Computed values

Crystal, Space group, Case, Theory, Calculated band-gap energy [eV], experiment
Mo4AgGeC2, P-6m2, -, DFT-HSE06, 0.00, -
K3Hg2Cl2F5, I4/mmm, -, DFT-r2SCAN, 1.96, -
C5H7N3O3, P21/c, at 2 GPa, DD-RSH-CAM, 4.66, -
Rb2LiMoF6, Fm-3m, -, DFT-HSE06, 4.47, -
rock-salt InAs, Fm-3m, under 1 GPa pressure, vdW-DF-C09, 0.00, InAs (F-43m) at ambient pressure: band gap 0.35 eV (bulk)
Rb2KTl3F6, C2/m, -, DFT-r2SCAN, 3.92, -
RaMg2Bi2, P-3m1, -, DFT-HSE06, 0.85, -
double perovskite Ba2InSbO6, -, -, r2SCANh, 2.64, -
rock-salt SnTe, Fm-3m, on the r2SCAN structure, G0W0@r2SCAN, 0.27, "band gap 0.3 eV (rock-salt, 0 K, direct)"
Ni2Cu2Al3, R3m, "(11-20) surface, 4.0 Å thick", r2SCAN+rVV10, 0.00, -
anti-ThCr2Si2-type Gd2BiO2, -, +1.5% [001]/[100] shear strain, DFT-PBEsol, 0.00, -
YGaPo2, R-3m, -, r2SCAN+rVV10, 0.13, -
LaFe2, Fd-3m, -, PBEsol+DMFT, 0.00, -
LiCuInAlTe4, I-4, [110] axis strained uniaxially by +2%, DFT-HSE06, 2.07, -
Y2GeAs, Cmcm, "(001) surface, 6.0 Å film", DFT-r2SCAN, 0.00, -
Y4Co4SiGe3, I4mm, -, DFT-PBEsol, 0.00, -
RbBiH6, Pmmm, at 2.5 GPa, rVV10, 0.00, -
NiCu4, I4/m, -, DFT-HSE06, 0.00, "Cu0.8Ni0.2 (alloy): band gap 0 eV (metallic, no gap)"
GaSb, -, -, DFT-HSE06, 0.80, band gap 0.67 eV
CuInW2O8, C2/c, -, SCAN0, 2.89, -
CuAu-ordered InAlAs2, -, -, G0W0 with spin-orbit coupling, 1.55, -
NbTa2NiAl8, Fmmm, -, DFT-r2SCAN, 0.00, -
Ni0.5Mn0.5TiO3, R-3, random substitutional alloy, DFT-HSE06, 3.20, -
MgIn2S4, R-3m, -, DFT-HSE06, 1.97, -